r2SCAN run on Hf2N3Pb2Zr (I4/mmm, tetragonal), spin-unpolarized finished: density = 11.04 g/cm³, states at Fermi level = 0.355 per eV per atom
r2SCAN with HSE06 band edges run on Li2SrGeS4 (I-42m), Al on Ge's site finished: zero phonon line (electron capture at charge 0) = 2.56 eV, relaxation energy (electron capture at charge 0) = 0.86 eV, mean phonon energy (electron capture at charge 0) = 33 meV, lower bound on the Huang Rhys factor (electron capture at charge 0) = 26.1, classical barrier to nonradiative capture (electron capture at charge 0) = 0.83 eV, emission peak if radiative (electron capture at charge 0) = 1.70 eV
r2SCAN+U run on InMoO4 (P21/c, monoclinic) finished: mean electron mass = 2.00 m_e
r2SCAN run on MgZn(SO4)2 (P21/c) finished: quadrupole coupling size (Zn) = 25.2 MHz, highest NQR line (Zn) = 6.80 MHz, field gradient Vzz (S) = -0.97 ×10²¹ V/m², field gradient's asymmetry (S) = 0.94, quadrupole coupling size (S) = 1.62 MHz, highest NQR line (S) = 0.921 MHz
PBEsol run on Si2Ti2V (P4/mbm, tetragonal) finished: lowest optical phonon at the zone centre (negative if imaginary) = 139.8 cm⁻¹
EAM (force field) run on Fe6NiPt (P4/mmm, tetragonal), P4/mmm-ordered, unlike-pair fraction 67% (remark: doubtful: it relaxed to a cell whose proportions differ from the given one's by over 8%) finished: volume = 11.6 Å³/atom
r2SCAN run on Ca5Pt2Sb (I4/mcm) finished: mean interband ε2 from 800 to 2500 nm = 21
r2SCAN run on PdRhSe3 (R-3) finished: field gradient Vzz (Rh) = -0.09 ×10²¹ V/m², field gradient's asymmetry (Rh) = 0.00, field gradient Vzz (Se) = -15.7 ×10²¹ V/m², field gradient's asymmetry (Se) = 0.19
HISS run on B2 PdCu (Pm-3m), -1% biaxial strain in the (111) plane finished: volume = 13.3 Å³/atom; vs measured: unstrained PdCu (Pm-3m): volume 13.34 Å³/atom (diffraction)
r2SCAN run on FeKS3Ta (P21/m, monoclinic) finished: nearest neighbours (Fe–S) = 2.28 Å, nearest neighbours (Ta–S) = 2.45 Å, nearest neighbours (K–S) = 3.12 Å
r2SCAN run on MgPd4TiZn2 (P4/mmm, tetragonal) finished: resistivity times mean free path along worst axis = 20.7 ×10⁻¹⁶ Ω m²
HSE06 + SOC run on CrP2 (C2/m, monoclinic) finished: undoped Seebeck coefficient (300 K) = 16 μV/K, undoped Seebeck coefficient (600 K) = 25 μV/K, undoped Seebeck coefficient (900 K) = 28 μV/K
r2SCAN+rVV10 run on melt-quenched amorphous ZnO-SiO2-SnO2 (30 mol% SiO2 and 16 mol% SnO2, balance ZnO) (remark: a learned potential made the glass) finished: density = 4.664 g/cm³, Young's modulus = 90.3 GPa, mean coordination of the cations = 4.45, mean bond length = 1.908 Å, formation energy = -2.10 eV/atom
PBEsol run on MoN2Ta3 (P3m1, trigonal) finished: bulk modulus = 284 GPa
r2SCAN run on InNb4S8 (P63/mmc) finished: nearest neighbours (Nb–S) = 2.45 Å, nearest neighbours (In–S) = 2.63 Å
r2SCAN run on Cl2F4K2Rh (I4/mmm, tetragonal) finished: calculated least direct gap = 0.42 eV